r2SCAN+U gives layered lithium cobalt oxide (temperature: 300) a κ<sub>ph</sub> ∥ c (300 K, BTE, r2SCAN with Hubbard U) of 8.42 W/(m K). When it is measured, the thermal conductivity is 4 W/(m K) (polycrystal, 280 K, steady-state). r2SCAN+U gives delafossite copper indium oxide (space group R-3m, rhombohedral) (temperature: 300, grain: 50) a κ<sub>ph</sub> ∥ c (300 K, BTE, r2SCAN with Hubbard U) of 38.28 W/(m K) and a r2SCAN+U lattice thermal conductivity at 300 K for a grain size of 50 nm, normalized to the bulk value of 35 %.